First-principles data

We ran r²SCAN+rVV10 on Pb2IBrF2 (P4mm) and found that its convex hull distance ΔE<sub>hull</sub> is 5 meV atom⁻¹, its cohesive energy per atom is 3.60 eV atom⁻¹, its theoretical density is 7.62 g cm⁻³ and its formation energy E<sub>f</sub> calculated with spin–orbit coupling (SOC) is -1.664 eV atom⁻¹. We ran r²SCAN+rVV10 on triclinic C<sub>36</sub>H<sub>34</sub>N<sub>2</sub>NiO<sub>6</sub> (No. 2) and found that its convex hull distance ΔE<sub>hull</sub> is 165 meV atom⁻¹, its cohesive energy per atom is 5.10 eV atom⁻¹ and its theoretical density is 1.45 g cm⁻³. We ran r2SCAN on cubic ZnCo<sub>2</sub>S<sub>4</sub> (No. 227) and found that its convex hull distance ΔE<sub>hull</sub> is 5 meV atom⁻¹, its cohesive energy per atom is 3.89 eV atom⁻¹ and its theoretical density is 4.70 g cm⁻³. When monoclinic CdPdH<sub>2</sub>F<sub>8</sub> (No. 12) is calculated with r²SCAN+rVV10, the convex hull distance ΔE<sub>hull</sub> is 48 meV atom⁻¹, the cohesive energy per atom is 3.23 eV atom⁻¹ and the theoretical density is 4.25 g cm⁻³. We ran r²SCAN+U on Rb2LiFeF6 (Fm-3m) and found that its convex hull distance ΔE<sub>hull</sub> is 0.0 meV atom⁻¹ and its theoretical density is 4.19 g cm⁻³. When monoclinic Tl<sub>2</sub>PuO<sub>4</sub> (No. 12) is calculated with r2SCAN, the convex hull distance ΔE<sub>hull</sub> is 64 meV atom⁻¹, the cohesive energy per atom is 4.58 eV atom⁻¹, the theoretical density is 9.13 g cm⁻³ and the formation energy E<sub>f</sub> calculated with spin–orbit coupling (SOC) is -1.911 eV atom⁻¹. When orthorhombic K<sub>2</sub>Zn<sub>2</sub>Be<sub>2</sub>Si<sub>3</sub>O<sub>11</sub> (No. 74) is calculated with r2SCAN, the convex hull distance ΔE<sub>hull</sub> is 0.0 meV atom⁻¹, the cohesive energy per atom is 5.52 eV atom⁻¹ and the theoretical density is 3.32 g cm⁻³. When triclinic CaW<sub>2</sub>O<sub>6</sub> (No. 1) is calculated with r²SCAN+U (remark: Two compounds that might be among its lowest competing phases, W8O21 (from the Materials Project, space group Pbam, with 116 atoms in its primitive cell) and W25O73 (from the Materials Project, space group P2/c, with 196 atoms in its primitive cell), went uncalculated, so the energy above the hull may be too low), the convex hull distance ΔE<sub>hull</sub> is 100 meV atom⁻¹. When orthorhombic PbB<sub>5</sub>O<sub>7</sub>F<sub>3</sub> (No. 36) is calculated with r2SCAN, the convex hull distance ΔE<sub>hull</sub> is 0.0 meV atom⁻¹, the cohesive energy per atom is 6.15 eV atom⁻¹, the theoretical density is 4.01 g cm⁻³ and the formation energy E<sub>f</sub> calculated with spin–orbit coupling (SOC) is -2.608 eV atom⁻¹. When Rb2KGaBi2 (Ibam) is calculated with r²SCAN+rVV10, the convex hull distance ΔE<sub>hull</sub> is 15 meV atom⁻¹, the cohesive energy per atom is 2.23 eV atom⁻¹, the theoretical density is 4.75 g cm⁻³ and the formation energy E<sub>f</sub> calculated with spin–orbit coupling (SOC) is -0.440 eV atom⁻¹. When zircon-type ScAsO<sub>4</sub> is calculated with r2SCAN, the convex hull distance ΔE<sub>hull</sub> is 0.0 meV atom⁻¹, the cohesive energy per atom is 5.51 eV atom⁻¹ and the theoretical density is 4.41 g cm⁻³. We ran r2SCAN on monoclinic RbNiRhS<sub>3</sub> (No. 11) and found that its convex hull distance ΔE<sub>hull</sub> is 50 meV atom⁻¹, its cohesive energy per atom is 4.05 eV atom⁻¹ and its theoretical density is 4.49 g cm⁻³.